DFT results

Al5P4As (I-4)
functional: PET-OMat-S (machine-learned potential)
K0: 80 GPa

RbSi (I41/acd)
functional: r²SCAN
K0: 17 GPa

Ta3Te2 (I4/mmm)
functional: r²SCAN+rVV10
K0: 69 GPa

Na₂Ni₃O₅ (P1̄)
functional: r²SCAN+U+rVV10
K0: 151 GPa

Ti₄Mo₅ (C2/m)
functional: r²SCAN
K0: 185 GPa

Ti₄ZnIn₃ (P4/mmm)
functional: r²SCAN
K0: 103 GPa

RhTaO4 (Cmmm)
functional: r²SCAN
K0: 254 GPa

SrInAs (Pnma)
functional: r²SCAN+rVV10
K0: 43 GPa

Cr₂GaC (chromium gallium carbide) (C2/m)
functional: PET-OMat-S (machine-learned potential)
K0: 156 GPa
experiment: Cr2GaC (MAX phase, P63/mmc): bulk modulus 188 GPa

CuScSe₂ (C2/m)
functional: r²SCAN
K0: 62 GPa

Fe₃GaGeTe₃ (P3̄m1)
functional: r²SCAN
K0: 31 GPa

La2YFeSn (P4/mmm)
functional: r²SCAN
K0: 57 GPa

Ta₇Ir (Im3̄m)
functional: HSE12s
K0: 229 GPa

La4SnSb2 (I-42d)
functional: r²SCAN+rVV10
K0: 57 GPa

orthorhombic ZnSb (Pbca)
functional: PBE
K0: 47 GPa
experiment: bulk modulus 54.75 GPa (single crystal, 300 K, Hill average of ultrasonic elastic constants)

BaCa₂Y₆O₁₂ (P6̄)
functional: r²SCAN
K0: 127 GPa

Cd₂SnSeTe₂ (Immm)
functional: PET-OMat-S (machine-learned potential)
K0: 46 GPa

Cu₃Mn₃Te₈ (R3̄m)
functional: r²SCAN
K0: 56 GPa

MgNb₂Rh₃ (P4/mmm)
functional: r²SCAN
K0: 174 GPa

Ba₅P₂OSe (Cmc2₁)
functional: r²SCAN+rVV10
K0: 30 GPa

Pt₂ZrIn (Fm3̄m)
functional: r²SCAN
K0: 174 GPa

BaPtO₃ (barium platinate) (Cmcm)
functional: PBEsol
K0: 156 GPa

SrNb₂S₄ (Pbcm)
functional: r²SCAN
K0: 83 GPa

Lu₂CdS₄ thiospinel
functional: r²SCAN+rVV10
K0: 74 GPa

CoCu3Al2 (Cmmm)
functional: PBEsol
K0: 156 GPa

NbOsSb (F-43m)
functional: MACE-MPA-0 (machine-learned potential)
K0: 218 GPa

CsRbGeS₃ (C2/m)
functional: r²SCAN+rVV10
K0: 19 GPa

Mn₆SiPo₄ (I4/mmm)
functional: r²SCAN+rVV10
K0: 24 GPa

Pt₃Bi₂S₂ (I2₁3)
functional: r²SCAN
K0: 82 GPa

Er₂CuO₄ (I4/mmm)
functional: SevenNet-l3i5 (machine-learned potential)
K0: 158 GPa

Al₂Si₂O₇ (Fdd2)
functional: r²SCAN
K0: 168 GPa

CeScSi-type GdTiGe
functional: r²SCAN
K0: 88 GPa